{"formula": "Ag1 Al1 Se2", "sg": "P-4m2", "case": "under biaxial strain of -1.5% in the (001) plane", "observed": "unstrained Ag1 Al1 Se2 (I-42d): volume 23.83 Å³/atom (diffraction)", "xc": "HSE", "atomic volume [Å³/atom]": 24.4}
{"formula": "Se6 Sn2 Zr1", "sg": "C2/m", "xc": "r2SCAN+D3(BJ)", "atomic volume [Å³/atom]": 26.3}
{"formula": "La2 O6 Pd1 Pt1", "sg": "C2/m", "xc": "r²SCAN", "atomic volume [Å³/atom]": 13.6}
{"formula": "K2Ca2IBr5", "sg": "Amm2", "xc": "r²SCAN", "atomic volume [Å³/atom]": 33.8}
{"formula": "S1 Se3 Sn1 Ti1", "sg": "Cm", "xc": "rev-vdW-DF2", "atomic volume [Å³/atom]": 23.5}
{"formula": "PoSbBr", "sg": "P3m1", "xc": "rev-vdW-DF2", "atomic volume [Å³/atom]": 33.8}
{"formula": "Ag2 Au2 Sn1", "sg": "Cm", "xc": "GGA-PBEsol", "atomic volume [Å³/atom]": 17.9}
{"formula": "Ru2 Ta1 Ti1", "sg": "Fm-3m", "xc": "r²SCAN", "atomic volume [Å³/atom]": 15.1}